Formula, Space group, Theory, Atomic volume [Å3/atom], lab value
triclinic C10H20N6NiO8S2, P-1, r2SCAN+rVV10, 9, "volume = 9.36 Å³/atom (293 K, diffraction)"
cubic Ca2O6WZn, Fm-3m, PBEsol, 12, -